Simulation summary

Formula, Symmetry, System, Method, Remark, Result, measured
rhombohedral Tl2PbMo2O8, R-3m, -, r2SCAN, has imaginary modes, "electronic dielectric constant 4.33; optical refractive index 2.08; birefringence 0.062; normal-incidence reflectivity from ε∞ 0.123; electronic contribution to the polarizability 28.7 Å³ per formula unit; ωLO,max 943 cm⁻¹", -
AsOF, P21, -, PBEsol+D3(BJ), -, calculated band gap 3.72 eV, -
Li2SnTeO6, Pnn2, -, HSE06, -, calculated minimum direct band gap 4.21 eV; calculated SOC-corrected band gap 4.21 eV; calculated minimum direct band gap with spin-orbit coupling 4.21 eV, band gap = 4.0 eV
monoclinic MgRh2Pt8, C2/m, -, r2SCAN, -, Vzz at the Mg nucleus -0.15 ×10²¹ V/m²; η of the EFG at Mg 0.87; absolute value of eQV_zz/h at the magnesium nucleus 0.715 MHz; highest Mg NQR frequency 0.193 MHz, -
orthorhombic NdGdS3, Cmcm, -, r2SCAN, 4f levels left out, E_hull 13 meV atom⁻¹; calculated density 5.43 g cm⁻³; net moment μ_net not counting the neodymium 4f electrons 7 μB per formula unit, -
hexagonal Zr5Sb3P, P63/mcm, -, r2SCAN, -, avg. Bader charge (Zr) 1.26 e; avg. Bader charge (Sb) -1.56 e; avg. Bader charge (P) -1.62 e, -
BaSiO3, R-3m, interstitial Si, r²SCAN with HSE06 band edges, further charges may be stable, emission linewidth at 300 K for electron capture by the +4 charge state 1.00 eV, -
tetragonal PrFeSi, P4/nmm, -, r²SCAN-L, 4f levels left out, calculated band gap 0.00 eV, -
tetragonal Nb2Pt, I4/mcm, -, HSE12, -, electronic density of states near the Fermi level (within about 0.2 eV) 0.557 states/eV per atom; Voigt–Reuss–Hill shear modulus 110.7 GPa; Young's modulus (Voigt–Reuss–Hill average) 287.6 GPa; elastic constant C11 381.7 GPa; elastic constant C12 190.3 GPa; elastic constant C13 131.0 GPa, -
Al4NSb3, I-42m, +3% uniaxial strain along [110], r2SCAN, -, unit cell dimension a 5.832 Å; unit-cell parameter c 10.92 Å; calculated density 4.360 g cm⁻³; mean nearest-neighbour distance 2.227 Å; minimum distance from Al to its nearest neighbors 1.957 Å; largest Al–ligand distance in the first coordination shell 1.963 Å, -
orthorhombic K2TlTe2, Ibam, -, r²SCAN+rVV10, -, unscreened free-electron (Drude) plasma energy 1.22 eV; minimum unscreened plasma energy over polarizations 0.62 eV; lowest plasmon excitation energy 0.83 eV; width of the transparent window on the high-energy side of the plasmon 0.41 eV; solar absorptivity of the opaque material 75 %; fraction of daylight transmitted by a 10-nm-thick film 70 %, -
orthorhombic La2MgZnSe5, Cmc21, -, r2SCAN, -, calculated band gap 1.37 eV, -
tetragonal Ta2Si, I4/mcm, dilute P impurity, r2SCAN, it replaces Si; with a chemical potential of -1.64 eV for the replaced atom, ΔH_sol (elemental solute reference) -1.91 eV, -
cubic MgYIr4, F-43m, -, PET-OMat-S (machine-learned potential), -, lowest zone-centre optic mode frequency (negative when imaginary) 44.38 cm⁻¹, -
NbCoGa5, P4/mmm, -, r2SCAN, -, ε2 at 3 eV excluding the intraband (Drude) term 13; ε2 at 5 eV excluding the intraband (Drude) term 15, -
orthorhombic ZrSnSe4, Pmn21, "tantalum incorporated on the zirconium sublattice (Ta_Zr), 1 in every 4 substituted", MACE-MPA-0 (machine-learned potential), doubtful: it includes the strain energy of another functional's geometry, substitution energy E_sub 1.27 eV, -
Aurivillius-phase SrBi2Nb2O9 (111) surface, Cmc21, -, r2SCAN, -, surface energy 0.88 J m⁻², -
CaLa4Ru, P21/m, -, r2SCAN, -, Vzz at the Ru nucleus -6.19 ×10²¹ V/m²; η of the EFG at Ru 0.88; absolute value of eQV_zz/h at the ruthenium nucleus 68.8 MHz; highest Ru NQR frequency 18.6 MHz, -
monoclinic MgMnSi2O6, C2/c, calculated at 600 K, r²SCAN+U, -, "median vg (heat carriers, highest-κ direction) 2.8 km/s; median phonon lifetime (heat-carrying modes, κ_max direction) 0.76 ps", -
wurtzite BeO, P63mc, vacancy of Be next to a vacancy of Be, PBE0, v_Be–v_Be(+1) can rearrange into a lower defect; the host may rearrange around v_Be–v_Be(+1); v_Be–v_Be can rearrange into a lower defect, "association energy (Vac_Be (q = 0) + Vac_Be (q = +1) ⇌ (Vac_Be–Vac_Be) (q = +1), > 0 is attractive) 0.77 eV", -
hexagonal CaFeO3, P63/mmc, -, r²SCAN+U, -, shear elastic modulus 55 GPa; Young's modulus 146 GPa, -
tetragonal BaIn4Sn3, P4/mmm, -, r2SCAN, -, avg. Bader charge (Ba) 1.30 e; avg. Bader charge (In) -0.03 e; avg. Bader charge (Sn) -0.39 e, -
NiPd2Pt, P4mm, -, r2SCAN, -, volume-normalized absorption cross section of a small nanosphere in water (400–700 nm) 15 μm²/μm³; volume-normalized absorption cross section of a small nanosphere in water (700–1350 nm) 2.6 μm²/μm³, -
tetragonal ScMgNi2, P4/mmm, -, r2SCAN, -, average Bader volume per Sc atom 10.5 Å^3; average Bader volume per Mg atom 5.6 Å^3; average Bader volume per Ni atom 21.4 Å^3, -